DFT results

Calculations on Ba2CdS3 (space group Pnma) with r2SCAN yield an a of 8.985 angstrom, a length of lattice vector b of 4.367 angstrom, a lattice constant c of 17.38 angstrom, a theoretical density of 4.707 g/cm3, an average nearest-neighbor distance ⟨d$_{NN}$⟩ of 2.757 angstrom and a minimum first-shell coordination distance d$_{min}$ of Cd of 2.532 angstrom. Measurements on it find a = 8.915, b = 4.336, c = 17.244 Å (diffraction, on the paper's own axes). Calculations on Sc$_{2}$Co$_{3}$Al (space group #194) with PBEsol yield an a of 5.008 angstrom, a lattice constant c of 7.548 angstrom, a theoretical density of 5.951 g/cm3, an average nearest-neighbor distance ⟨d$_{NN}$⟩ of 2.504 angstrom and a shortest interatomic contact of 2.377 angstrom. Calculations on CrB-type ScSi with BLYP yield an a of 4.053 angstrom, a length of lattice vector b of 10.002 angstrom and a lattice constant c of 3.712 angstrom. When ScSi (Cmcm) is measured, a = 3.988, b = 9.882, c = 3.659 Å (powder, experimental cell quoted from ICSD 42946, on the paper's own axes). Calculations on the point defect Ni$_{Fe}$ in FeZn$_{6}$ (space group #225) (1-in-4 replacement) with PBEsol yield an a of 7.339 angstrom, an average nearest-neighbor distance at the 12-coordinate dopant site of 2.606 angstrom and a lattice volume change on a per-atom basis of 0.289 %. With rev-vdW-DF2, we obtain for Sn5Ge3O8 (space group P4mm) (+1.2% biaxial strain in the (001) plane) an a of 3.801 angstrom, a lattice constant c of 18.57 angstrom, a theoretical density of 5.813 g/cm3, an average nearest-neighbor distance ⟨d$_{NN}$⟩ of 2.177 angstrom, a minimum first-shell coordination distance d$_{min}$ of Sn of 2.231 angstrom and a longest Sn bond length in the first coordination shell of 2.241 angstrom. Calculations on In$_{2}$AlP$_{2}$As (space group #8) (at 1.5 gigapascals) with HSE06 yield an a of 21.23 angstrom, a length of lattice vector b of 4.092 angstrom, a lattice constant c of 7.088 angstrom, a theoretical density of 4.501 g/cm3, an average nearest-neighbor distance ⟨d$_{NN}$⟩ of 2.449 angstrom and a minimum first-shell coordination distance d$_{min}$ of In of 2.508 angstrom. With HSE06, we obtain for K2LiTiCl6 (space group P-3m1) an a of 7.048 angstrom, a lattice constant c of 6.070 angstrom, a theoretical density of 2.199 g/cm3 and an average nearest-neighbor distance ⟨d$_{NN}$⟩ of 2.625 angstrom. With HSE06, we obtain for CdInSbSe (space group #160) an a of 4.518 angstrom, a lattice constant c of 21.88 angstrom, a theoretical density of 5.513 g/cm3, an average nearest-neighbor distance ⟨d$_{NN}$⟩ of 2.711 angstrom and a shortest interatomic contact of 2.657 angstrom. Calculations on Y$_{2}$S$_{3}$ (space group #70) (under biaxial strain of -1% in the (001) plane) with r2SCAN yield an a of 7.875 angstrom, a length of lattice vector b of 10.99 angstrom, a lattice constant c of 23.73 angstrom, a theoretical density of 3.546 g/cm3, an average nearest-neighbor distance ⟨d$_{NN}$⟩ of 2.716 angstrom and a minimum first-shell coordination distance d$_{min}$ of Y of 2.703 angstrom. When unstrained Y2S3 (δ, P21/m) is measured, the density is 3.87 g/cm³. Calculations on HfNb2C3 (space group P-3m1) with r2SCAN yield an a of 3.208 angstrom, a lattice constant c of 7.831 angstrom, a theoretical density of 9.522 g/cm3, an average nearest-neighbor distance ⟨d$_{NN}$⟩ of 2.257 angstrom and a shortest interatomic contact of 2.235 angstrom. Calculations on RbKPdBr4 (space group Pmmm) with r2SCAN yield an a of 4.408 angstrom, a length of lattice vector b of 7.437 angstrom and a lattice constant c of 7.656 angstrom. Calculations on Ca3YIn12 (space group P4/mmm) with r2SCAN yield an a of 4.675 angstrom and a lattice constant c of 18.58 angstrom. With HSE06, we obtain for CdAs2 (space group I4122) an a of 8.066 angstrom and a lattice constant c of 4.703 angstrom. Experimentally, it has a = 7.954, c = 4.678 Å (tetragonal, 300 K). Calculations on Mg$_{3}$Zn$_{2}$S$_{3}$Se$_{2}$ (space group #160) (at 2 gigapascals) with r2SCAN yield an a of 3.969 angstrom, a lattice constant c of 48.53 angstrom, a theoretical density of 3.445 g/cm3, an average nearest-neighbor distance ⟨d$_{NN}$⟩ of 2.383 angstrom, a minimum first-shell coordination distance d$_{min}$ of Zn of 2.316 angstrom and a longest Zn bond length in the first coordination shell of 2.438 angstrom. With r2SCAN, we obtain for HfIn$_{3}$ (space group #69) an a of 5.992 angstrom, a length of lattice vector b of 6.002 angstrom, a lattice constant c of 9.809 angstrom, a theoretical density of 9.845 g/cm3, an average nearest-neighbor distance ⟨d$_{NN}$⟩ of 2.996 angstrom and an average distance d$_{avg}$ from Hf to the 12 nearest atoms of 3.161 angstrom. Calculations on KAl$_{3}$(SO$_{4}$)$_{2}$(OH)$_{6}$ (space group #166) with revTPSS yield an a of 7.036 angstrom and a lattice constant c of 17.485 angstrom. When it is measured, a = 6.982, c = 17.32 Å (alunite).